DFT results

AlTaO4 (space group C2/m) by DFT (r2SCAN) -> isochoric heat capacity (50 K) 10.2 J/(mol K), isochoric heat capacity (100 K) 34.8 J/(mol K), isochoric heat capacity (200 K) 78.6 J/(mol K), isochoric heat capacity (298 K) 104.4 J/(mol K), isochoric heat capacity (600 K) 134.4 J/(mol K), isochoric heat capacity (1000 K) 143.4 J/(mol K); vs experiment: heat capacity = 97.08 J/(mol K) (polycrystal, 273 K, DSC)
Sr3La4Te8 (space group C2/m) by r2SCAN+rVV10 -> energy above hull 44 meV/atom, cohesive energy 4.74 eV/atom, states at Fermi level 0.34 per eV per atom, unenhanced Sommerfeld coefficient 12.0 mJ/(mol K²), density 5.50 g/cm³, formation energy with spin-orbit coupling -1.884 eV/atom
Pt8Al21 with Sn on 21 of 42 Al sites by DFT (r2SCAN) (remark: it fails the test of stability) -> volume change on forming from the elements -0.02 %, heat of formation -0.5332 eV/atom, energy above competing phases 0.1757 eV/atom
amorphous aluminum scandium silicon oxynitride (Al0.63Sc0.23Si0.14O0.628N0.628) by r2SCAN+rVV10 (remark: a learned potential made the glass) -> vibrational entropy at 300 K 1.59 k_B per atom, zero-point energy 90.4 meV/atom